Calculated properties

Formula  Space group  System  Theory  Remark  Result
Rb2CuBr3 (013) surface  Pnma, No. 62  terminated by 2 Br over RbBr, from the bulk band edges  r²SCAN+rVV10  -  surface ionization potential 4.80 eV
AgMgCl3  R-3, No. 148  -  a hybrid's calculation of manganese's light (HSE06 ΔSCF on r²SCAN+U's structure, scaled to measurement)  -  emission energy E_em of Mn²⁺ 1.95 eV
Nb2NiS5  Cmcm, No. 63  -  r²SCAN+rVV10  -  ħω_p 0.80 eV; root-mean-square Fermi velocity 1.78 ×10⁵ m/s; ρ_0 × λ 158 ×10⁻¹⁶ Ω m²; minimum unscreened plasma frequency 0.14 eV; Drude plasma energy (maximum over directions) 1.28 eV; resistivity–mean free path product along the best axis 65.8 ×10⁻¹⁶ Ω m²
Zr3Sn2 (201) surface  P4/mbm, No. 127  -  r2SCAN  -  surface formation energy 1.46 J/m^2
CsTlOsO4  I-4, No. 82  -  r²SCAN+rVV10  -  conduction-band effective mass 4.30 m_e
YTi3Fe8  R3m  -  r²SCAN+SOC  -  m_L(Y) with spins along the c direction -0.003 μB
K2PbHgBr6  R3, No. 146  -  r²SCAN+rVV10  -  conduction-band effective mass 0.45 m_e
C14H14Cl2N4Pb  P2/c, No. 13  -  r²SCAN+rVV10  -  V_zz at the Pb nucleus -1.56 ×10²¹ V/m²; η of the EFG at Pb 0.97; V_zz at the Cl nucleus -4.08 ×10²¹ V/m²; η of the EFG at Cl 0.39; Cl NQCC (absolute value) 8.07 MHz; maximum chlorine nuclear quadrupole resonance (NQR) frequency 4.14 MHz
Zr4CP3  Pm-3m, No. 221  -  PET-OMAD-S (machine-learned potential)  -  Hill shear modulus 73.94 GPa; E_VRH 189.3 GPa; highest Γ-point phonon frequency of the simulation cell 394.7 cm-1; isotropic Poisson ratio (VRH) 0.280; longitudinal acoustic velocity (polycrystalline average) 6.432 km s⁻¹; speed of sound (shear waves, polycrystal) 3.555 km s⁻¹
amorphous LaAlO3  -  Ti-on-Al substitution (Ti_Al)  HSE06  this method failed its lab check; a learned potential made the glass  standard deviation of the (+1/0) charge transition level above the VBM across sites 0.26 eV; standard deviation of the (0/-1) charge transition level above the VBM across sites 0.25 eV
Sc2Mo3O12  R-3c, No. 167  interstitial H (H_i)  r²SCAN, against HSE06's band edges  -  acceptor transition level relative to the valence band maximum 4.85 eV; ΔE_form(H_i, q = +1, E_F = E_VBM) for a H2 gas reservoir -2.29 eV
Cu2SnS3  Cmc21, No. 36  electrons as charge carriers  HSE06+SOC  -  Seebeck coefficient at 300 K and a carrier concentration of 1e+18 cm⁻³ -242 uV/K; Seebeck coefficient at 300 K and a carrier concentration of 1e+19 cm⁻³ -90 uV/K; Seebeck coefficient at 300 K and a carrier concentration of 1e+20 cm⁻³ -28 uV/K
La3GaO  Pm-3m, No. 221  -  r²SCAN+rVV10  -  gallium 4p occupation number per atom 2.2; occupied Ga 4p band center relative to the Fermi level -1.41 eV; oxygen 2p occupation number per atom 4.6; occupied O 2p band center relative to the Fermi level -5.63 eV
Nb2Ru3Ge2  R3m  -  r2SCAN  -  pressure coefficient of the band gap dE_g/dP -3.4 meV/GPa; theoretical ∂E_g/∂(ln V) 0.76 eV; theoretical V(∂E_g^dir/∂V) 1.24 eV; K 224 GPa
Li3HoSb2  P-3m1, No. 164  O-on-Sb substitution (O_Sb), in the growth regime where the defect forms most readily  r²SCAN with HSE06 band edges  -  energy of formation for net charge +1 with the electron chemical potential at the VBM 2.23 eV; energy of formation for net charge 0 with the electron chemical potential at the VBM 2.30 eV; energy of formation for net charge -1 with the electron chemical potential at the VBM 2.78 eV
CaCo2O4  P21/m  -  r2SCAN  -  ε_∞ (r2SCAN) 5.76
InGa5  Immm  -  r2SCAN  -  V_zz at the In nucleus -7.50 ×10²¹ V/m²; η of the EFG at In 0.26; In NQCC (absolute value) 140 MHz; maximum indium nuclear quadrupole resonance (NQR) frequency 23.2 MHz
FeCo4Al  P3m1, No. 156  -  Meep, on r²SCAN  -  wire-grid extinction ratio (ER) at λ = 365 nm 29.3 dB; wire-grid polarizer transmittance at 365 nm 68 %
CeGaO3  Pnma, No. 62  -  r²SCAN+U  -  effective density of states for holes at T = 300 K 5.8e+20 cm^-3; valence-band separation E_v1 − E_v2 within the VBM spin channel 0.00 eV; depth of the opposite-spin valence-band top below the VBM 2.67 eV
Na2ZnSnSe4  Fmm2, No. 42  -  r²SCAN+rVV10  doubtful: it includes the strain energy of another functional's geometry  relative energy taking the I-42m atomic ordering with 100% unlike-species pairs as zero 21.90 meV per atom
Ca3Co2O5  P2/m, No. 10  -  r²SCAN+U  -  crystallographic density D_x 4.08 g/cc; signed distance to the hull of all other phases (positive above) 77 meV per atom
PbSi3Ge4  R3m  -1.5% biaxial strain in the (0001) plane  r2SCAN  -  lowest zone-centre optic mode frequency (negative when imaginary) 33.67 cm-1
TiNbTe4  C2/m, No. 12  -  r²SCAN+rVV10  -  Ti 3d partial density of states at the Fermi level per eV per Ti atom 1.11; Nb 4d partial density of states at the Fermi level per eV per Nb atom 1.36; Te 5s partial density of states at the Fermi level per eV per Te atom 0.010; Te 5p partial density of states at the Fermi level per eV per Te atom 0.21
TaAs  I41md, No. 109  +0.5% strain applied along the [001] axis  r2SCAN  -  lowest zone-centre optic mode frequency (negative when imaginary) 123.8 cm-1